Simulation summary

- Rb$_2$SnBi$_2$ [Ibam]: HSE06 computed band gap 0.84 eV
- CsRbPb$_2$F$_6$ [Amm2]: r²SCAN computed band gap 3.96 eV
- rubidium mercury tin telluride Rb2HgSnTe4 [I-42m]: HSE06 computed band gap 1.24 eV
- CuAu-ordered GaAlAs$_2$: HSE06@PBE computed band gap 1.78 eV
- CsLaHf2O6 [Amm2]: HSE06@PBE computed band gap 5.34 eV
- (NH$_4$)$_2$KMoF$_6$ [Fm-3m]: r²SCAN computed band gap 2.05 eV
- ICl [P4/mnc], no spin: r²SCAN+D4 computed band gap 1.75 eV
- Ca$_3$Cu$_2$S$_2$F$_4$ [I4/mmm]: HSE06 computed band gap 3.05 eV
- Li$_5$BiI$_4$ [C2/m]: HSE06 computed band gap 1.42 eV
- Mg$_2$BN$_2$Cl [Imm2]: r²SCAN computed band gap 4.21 eV
- NaAlSi [P4/nmm], pressurized to 6 GPa: LDA computed band gap 0.00 eV [expt.: NaAlSi (P4/nmm) at ambient pressure: band gap = 0 eV (a metal, no gap)]
- KAuSn$_3$ [I4mm]: GGA-PBE computed band gap 0.00 eV
- BaTiS3 [Cmc21]: HSE06 computed band gap 0.56 eV [expt.: BaTiS3 (quasi-1D hexagonal, P63cm): band gap = 0.28 eV (optical absorption)]
- MgCd$_2$S$_3$ [Immm]: r²SCAN+rVV10 computed band gap 1.18 eV
- SrPbF4 [R-3m]: GW (G₀W₀@PBEsol) computed band gap 7.01 eV
- LaYAl2O6 [Pmc21]: DD-r²SCANH with spin-orbit coupling computed band gap 6.75 eV
- AlSb [F-43m], +3% strain applied along the [001] axis: GGA-PBE computed band gap 1.09 eV [expt.: unstrained AlSb (F-43m): band gap = 1.6 eV (300 K)]
- rhombohedral WS$_2$: SCAN computed band gap 1.16 eV [expt.: optical gap = 2.07 eV (3R)]
- RbCu$_2$O$_3$ [I4$_1$/amd]: r²SCAN computed band gap 0.00 eV
- Ag$_2$HgTeI$_2$ [Cmc2$_1$]: HSE06+D3 computed band gap 2.30 eV
- matlockite-type BaFI: GLLB-SC computed band gap 6.48 eV
- MgTa2O6 [P42/mnm], at 12 GPa: revPBE computed band gap 3.05 eV [expt.: MgTa2O6 (P42/mnm): optical gap = 4.28 eV (at an unstated temperature, from the absorption edge in transmission, on a single crystal)]
- Cu$_2$AlTeI$_3$ [Cm]: HSE06+D3 computed band gap 2.52 eV
- NaZnAs [Pnma]: DD-r²SCANH with spin-orbit coupling computed band gap 1.51 eV
- TaO$_2$Cl$_2$ [P2/c]: r²SCAN+rVV10 computed band gap 1.45 eV
- (AsI$_3$)(PI$_3$) [P3]: HSE06 computed band gap 2.69 eV
- Al$_2$Mo$_3$O$_{12}$ [R-3]: r²SCAN computed band gap 4.25 eV
- La2O2Se [P-3m1], +2.25% uniaxial strain along [0001]: HSE06@PBE computed band gap 3.37 eV
- InGaP$_2$ [P3m1], +2.4% strain applied along the [0001] axis: HSE06@PBE computed band gap 1.31 eV [expt.: unstrained InGaP2 (phase not stated): band gap = 1.8 eV]
- LuGaO$_3$ [P6$_3$/mmc]: HSE06 computed band gap 4.24 eV
- rocksalt LiF: HSE06@PBE computed band gap 11.44 eV [expt.: band gap = 13.7 eV (single crystal, direct)]
- CsCeAuSe$_3$ [Cmcm]: HSE06 computed band gap 1.37 eV